DFT results

When Li2SrCaCuPN4 in P21, monoclinic is calculated with an estimate of Ce³⁺'s light (r²SCAN+U ΔSCF and a learned potential's force constants), the estimated Stokes shift of Ce³⁺ is 0.42 eV and the estimated width of each of Ce³⁺'s two emission bands at 300 K is 267 meV.

We ran an estimate of Ce³⁺'s light (PBEsol ΔSCF and a learned potential's force constants) on BaAl2Se4 in Cccm, orthorhombic and found that its estimated Stokes shift of Ce³⁺ is 0.16 eV and its estimated width of each of Ce³⁺'s two emission bands at 300 K is 156 meV.

When cesium strontium iodide in Cmcm, orthorhombic is calculated with an estimate of Ce³⁺'s light (r²SCAN+U ΔSCF and a learned potential's force constants), the estimated Stokes shift of Ce³⁺ is 0.11 eV and the estimated width of each of Ce³⁺'s two emission bands at 300 K is 125 meV.

We ran an estimate of Ce³⁺'s light (r²SCAN+U ΔSCF and a learned potential's force constants) on N-wollastonite (YSiO2N) in C2/c, monoclinic and found that its estimated Stokes shift of Ce³⁺ is 0.23 eV and its estimated width of each of Ce³⁺'s two emission bands at 300 K is 201 meV.

When Ba7AgGa5Se15 in P31c is calculated with an estimate of Ce³⁺'s light (r²SCAN+U ΔSCF and a learned potential's force constants), the estimated Stokes shift of Ce³⁺ is 0.20 eV and the estimated width of each of Ce³⁺'s two emission bands at 300 K is 169 meV.

We ran an estimate of Ce³⁺'s light (PBEsol ΔSCF and a learned potential's force constants) on CaMgS2 in R-3m, rhombohedral and found that its estimated Stokes shift of Ce³⁺ is 0.18 eV and its estimated width of each of Ce³⁺'s two emission bands at 300 K is 169 meV.

When KGd(CO3)2 in Pmc21, orthorhombic is calculated with an estimate of Ce³⁺'s light (PBEsol ΔSCF and a learned potential's force constants), the estimated Stokes shift of Ce³⁺ is 0.26 eV and the estimated width of each of Ce³⁺'s two emission bands at 300 K is 218 meV.